Experimentally, Cs2HgSe2 (Pbam) has an optical gap of 3.0 eV (at an unstated temperature, by diffuse reflectance, on a powder). When Cs2HgSe2 [Pbam] is calculated with HSE06, with r2SCAN's spin-orbit correction, the computed absorber band gap in the cell is 2.76 eV.
In the lab, B6As (R-3m) shows a band gap of 3.37 eV (294 K, photoluminescence). When B6As [R-3m] is calculated with HSE06, with r2SCAN's spin-orbit correction, the computed absorber band gap in the cell is 3.40 eV.
We ran HSE06, with r2SCAN's spin-orbit correction on Ag2CdSiTeS3 [Cm] and found that its computed absorber band gap in the cell is 1.53 eV.